Simulation summary

Hf2ZrZn9 (R-3m) by r2SCAN -> average volume per atom 15.7 Å3/atom
AlB2-type scandium diboride by PBE -> B_0 192 GPa [experimental value: bulk modulus = 196 GPa (powder, high-pressure X-ray diffraction)]